Simulation summary

compound & symmetry & case & functional & remark & result & measured \\
\hline
fluorite-type AuIn$_2$ & - & +2% uniaxial deformation along [110], cell otherwise fixed & PBEsol+D3(BJ) & - & calculated band gap 0.00 eV & unstrained AuIn2 (Fm-3m): band gap 0 eV (a metal, no gap) \\
GaSe & - & two-dimensional crystal, 2L, parallel, top-layer Se over bottom-layer Ga & rev-vdW-DF2 & doubtful: differences from other cells or methods may come from unequal k-meshes, smearings or other settings & binding energy of the two layers 0.237 J/m² & - \\
KNa$_2$H$_3$ & C2/m & - & r²SCAN+rVV10 & - & calculated band gap 3.84 eV & - \\
Np$_3$Ga$_8$ & P6/mmm & - & DFT-r2SCAN & - & formation energy -0.34 eV per atom & - \\
TaNbMo$_2$ & Fm-3m & - & DFT-PBEsol & - & lowest optical phonon at the zone centre (negative if imaginary) 188.5 cm⁻¹; electron-phonon coupling constant λ 0.266; electrons' mean free path at 300 K 16.40 nm & - \\
Li7N2Cl & P-3m1 & - & r²SCANh & - & net magnetic moment 0.00 μB per atom & - \\
MgC$_2$ & I4/mmm & - & DFT-PBEsol & - & volume 12.0 Å³ per atom & - \\
Zr$_2$FeCo$_2$NiSi$_4$ & P-4m2 & - & DFT-r2SCAN & - & density 6.47 g/cm³; energy above competing phases 13 meV/atom; cohesive energy 5.59 eV/atom; states at Fermi level 0.47 per eV per atom & - \\
ThRuB$_2$ & Pnma & (101)-oriented surface & DFT-PBE & - & work function 2.66 eV & - \\
TiMnFe$_4$Si$_2$ & P4/mmm & - & DFT-r2SCAN & - & volume 11.0 Å³ per atom & - \\
antifluorite Li$_2$O & - & under an applied pressure of 2 GPa & DFT-PBEsol & - & lowest optical phonon at the zone centre (negative if imaginary) 469.9 cm⁻¹; mean lattice thermal conductivity at 300 K 25.17 W/(m K) & - \\
GaSn$_2$I$_5$ & I4/mcm & - & r²SCAN+rVV10 & - & volume 35.6 Å³ per atom & - \\